First-principles data

At the AM05 level, Ta4Re (space group No. 166) (remark: without LO-TO splitting) shows a top zone-centre optical mode of 196 cm^-1.
According to PET-OMAD-S (machine-learned potential), TaAu (space group P21/m) (on the lattice of VAu) (remark: without LO-TO splitting) has a top zone-centre optical mode of 233 cm^-1.
At the DFT (r2SCAN) level, Ba2AgTeO6 (space group No. 87) (remark: without LO-TO splitting) shows a top zone-centre optical mode of 667 cm^-1.
At the DFT-PBEsol level, Sr2AsCl (space group No. 166) (remark: without LO-TO splitting) shows a top zone-centre optical mode of 165 cm^-1.
At the DFT (r2SCAN) level, La3(TeO6)(BO3) (space group P63) (remark: without LO-TO splitting) shows a top zone-centre optical mode of 1303 cm^-1.
At the DFT (LDA) level, Ga4Te3Se (space group Pm) (remark: without LO-TO splitting) shows a top zone-centre optical mode of 292 cm^-1.
According to r²SCAN+U, kutnahorite (CaMn(CO3)2) (remark: without LO-TO splitting) has a top zone-centre optical mode of 1433 cm^-1.
At the DFT-PBEsol level, lithium borocarbide (space group No. 187) (remark: without LO-TO splitting) shows a top zone-centre optical mode of 1183 cm^-1. Measurements on LiBC (P63/mmc) find a highest zone-centre phonon of 1172 cm⁻¹ (powder, 295 K, micro-Raman).
According to DFT-PBEsol, V2W3 (space group No. 166) (remark: without LO-TO splitting) has a top zone-centre optical mode of 286 cm^-1.
According to MACE-MPA-0 (machine-learned potential), Ru3Ga (space group No. 139) (remark: without LO-TO splitting) has a top zone-centre optical mode of 155 cm^-1.
According to PET-OMat-S (machine-learned potential), magnesium tin nitride (space group No. 160) (remark: without LO-TO splitting) has a top zone-centre optical mode of 637 cm^-1.
At the OFR2 level, NaCl-type ytterbium monosulfide (remark: without LO-TO splitting) shows a top zone-centre optical mode of 237 cm^-1. In experiments on it, the zone-centre TO phonon is 195 cm⁻¹ (300 K).